## PtSeS in P21/m
r2SCAN+rVV10 results
V/N: 20.1 Å³ per atom

## Ba5In4 in #12
DFT (r2SCAN) results
Ba 5d projected DOS at the Fermi level (states/eV per Ba atom): 0.69
In 5s projected DOS at the Fermi level (states/eV per In atom): 0.026
In 5p projected DOS at the Fermi level (states/eV per In atom): 0.66

## GeIr2Se5 in #10, electrons
r2SCAN + spin-orbit coupling results
remark: The undoped crystal's own electrons and holes change the coefficient by 10 μV/K or more up to 10¹⁸ per cm³ at 600 K and up to 10¹⁹ at 900 K, and the second set's often at heavier doping and lower temperature too. Those values hang on the gap, and on giving electrons and holes the same relaxation time. r2SCAN usually makes a gap too narrow. HSE06 gives these bands a gap of 1.30 eV
thermopower at 900 K for a doping level of 1e+18 cm⁻³: -277 μV K⁻¹
thermopower at 900 K for a doping level of 1e+19 cm⁻³: -406 μV K⁻¹
thermopower at 900 K for a doping level of 1e+20 cm⁻³: -247 μV K⁻¹
thermopower at 900 K for a doping level of 1e+21 cm⁻³: -90 μV K⁻¹

## Na2SnO3 in #15
hybrid DFT (HSE06) results
calculated energy gap: 4.39 eV
measured: band gap = 4.2 eV (powder, diffuse reflectance at room temperature)